[r²SCAN+rVV10] CuPaRbSe3 in Cmcm: hole mass (along a) = 28 m_e
[r²SCAN with spin–orbit coupling] Nb4O15Sr5 in P-3m1, n-type carriers: Seebeck coefficient at 300 K (doping 1e+18 per cm³) = -555 μV/K, Seebeck coefficient at 300 K (doping 1e+19 per cm³) = -361 μV/K, Seebeck coefficient at 300 K (doping 1e+20 per cm³) = -199 μV/K, Seebeck coefficient at 300 K (doping 1e+21 per cm³) = -117 μV/K
[DFT-r2SCAN] LaCoGe in P4/nmm: largest atomic moment = 1.47 μB, magnetisation = 0.00 T, size of the spin polarisation at Fermi level = 0.00 %, lead of parallel spins over the best other order = -40 meV per magnetic atom
[DFT-r2SCAN] La2Ru3 in Fdd2: field gradient Vzz (La) = 9.42 ×10²¹ V/m², field gradient's asymmetry (La) = 0.66, quadrupole coupling size (La) = 46.9 MHz, highest NQR line (La) = 9.60 MHz
[DFT-HSE06] GaO6OsSr in P312: calculated band gap = 1.35 eV
[DFT-r2SCAN] B8CuDy2O16 in P21/c: effective density of valence states at 300 K = 3e+20 per cm³, distance to the next valence band of its spin = 0.00 eV, distance to the valence top of the other spin = 0.29 eV
[r²SCAN+rVV10] BeRb2Se4Si in Fddd: field gradient Vzz (Rb) = 3.30 ×10²¹ V/m², field gradient's asymmetry (Rb) = 0.01, quadrupole coupling size (Rb) = 10.7 MHz, highest NQR line (Rb) = 5.33 MHz, field gradient Vzz (Be) = 0.049 ×10²¹ V/m², field gradient's asymmetry (Be) = 0.60
[GW (G₀W₀@r²SCAN)] Ba2BiTaO6 in C2/m: calculated least direct gap = 3.92 eV, quasiparticle weight at valence top = 0.78, quasiparticle weight at conduction bottom = 0.81, calculated band gap with spin-orbit coupling = 3.27 eV, calculated least direct gap with spin-orbit coupling = 3.33 eV [experiment: Ba2BiTaO6 (R-3): band gap = 3.2 eV (film, 40 nm, optical absorption)]
[r²SCAN+U] Ce2SeF4 in R-3m: largest spin moment within a sphere = 0.95 μB
[r²SCAN+U] Cs2F12Mg3Np in R-3m: mean Bader charge (Cs) = 0.94 e, mean Bader charge (Mg) = 1.79 e, mean Bader charge (Np) = 2.82 e, mean Bader charge (F) = -0.84 e
[PBE+U] BiMn2O5 in Pbam: isotropic shear modulus = 61.7 GPa, isotropic Young's modulus = 158 GPa, isotropic Poisson's ratio = 0.285, elastic constant C11 = 134 GPa, elastic constant C12 = 91.9 GPa, elastic constant C13 = 73.7 GPa
[DFT-r2SCAN] Ca2MgP2 in Cmc21: electron mass (along a) = 0.19 m_e, electron mass (along c) = 0.98 m_e, electron mass (along b) = 1.1 m_e